Simulation summary

rock-salt tin arsenide (Fm-3m), P = 4.5 GPa
functional: PET-MAD-S 1.6 (machine-learned potential)
volume: 22.5 Å³ per atom

β-tridymite-type beryllium fluoride
functional: PBE
volume: 15.6 Å³ per atom
measured: BeF2 (P6222): volume 12.43 Å³/atom (diffraction)

O3SZn4 (P-43m)
functional: LDA
volume: 13.1 Å³ per atom

AgCrK3O5 (Cmcm)
functional: r2SCAN+U
volume: 18.9 Å³ per atom

AgSeS8 (C2)
functional: PBE
volume: 32.6 Å³ per atom

Co2Fe2Ni3Pd (Pmm2), under biaxial strain of +2% in the (001) plane
functional: PBEsol
volume: 11.4 Å³ per atom

B3Fe5 (I4/mcm)
functional: r2SCAN
volume: 9.0 Å³ per atom

CGe2NbV5 (Amm2)
functional: r2SCAN
volume: 13.0 Å³ per atom

gamma-CuTi-type AgTi
functional: r2SCAN
volume: 17.1 Å³ per atom
measured: AgTi (P4/mmm): volume 17.17 Å³/atom (diffraction)

BiF7Sr (P21)
functional: r2SCAN
volume: 17.2 Å³ per atom

Bi3Ca (Pm-3m)
functional: r2SCAN
volume: 30.7 Å³ per atom

K4PbI6 (Pbam)
functional: PBE
volume: 44.1 Å³ per atom

strontium ferrate(IV) (C2/m)
functional: r2SCAN+U
volume: 12.1 Å³ per atom

AuK2P (Cmcm)
functional: LDA
volume: 25.7 Å³ per atom
measured: volume 27.90 Å³/atom (diffraction)

Li4O3Rb2 (I4/mmm)
functional: r2SCAN+rVV10
volume: 12.6 Å³ per atom

O4Ra2Si (P-3m1)
functional: r2SCAN
volume: 18.3 Å³ per atom

Cs2F6LiTl (Fm-3m)
functional: r2SCAN
volume: 16.8 Å³ per atom

AuCu2In (P-3m1)
functional: AM05
volume: 15.8 Å³ per atom

O6P2Ti (P21/c)
functional: r2SCAN+rVV10
volume: 12.7 Å³ per atom

Ag2MnF6 (P42/mnm)
functional: r2SCAN+U
volume: 14.6 Å³ per atom

HfTaTe2Zr2 (P4mm)
functional: r2SCAN+rVV10
volume: 23.9 Å³ per atom

KRhS2 (R-3m)
functional: PBE
volume: 20.3 Å³ per atom

Sc2SbP (P4/mmm)
functional: PBEsol
volume: 21.4 Å³ per atom

C8ILi (P3)
functional: r2SCAN+rVV10
volume: 13.0 Å³ per atom

Pd2Ga (Pnma)
functional: PET-OMAD-S (machine-learned potential)
volume: 14.3 Å³ per atom
measured: volume 14.43 Å³/atom (295 K, diffraction)

ordered Sr0.5Ca0.5Sn3 (Fm-3m)
functional: r2SCAN
volume: 27.5 Å³ per atom

ordered Zr0.5Ti0.5O2 (Pmma), uniaxial strain ∥ [010]: -0.75%
functional: rigid-ion Morse (force field)
volume: 12.9 Å³ per atom

Au2InLu (Fm-3m)
functional: r2SCAN
volume: 20.2 Å³ per atom
measured: volume 19.84 Å³/atom (diffraction)

bcc vanadium, under biaxial strain of -1% in the (001) plane
functional: PET-MAD-S 1.6 (machine-learned potential)
volume: 13.3 Å³ per atom
measured: unstrained V (Im-3m): volume 13.78 Å³/atom (diffraction)

orthorhombic calcium chloride (Pnnm)
functional: r2SCAN
volume: 28.1 Å³ per atom
measured: volume 28.09 Å³/atom (diffraction)

Lu2Pd3Sr (P4/mmm)
functional: r2SCAN
volume: 21.8 Å³ per atom

B1 titanium carbide, uniaxial strain ∥ [111]: -0.5%
functional: PET-MAD-S 1.6 (machine-learned potential)
volume: 10.2 Å³ per atom
measured: unstrained TiC (Fm-3m): volume 10.13 Å³/atom (diffraction)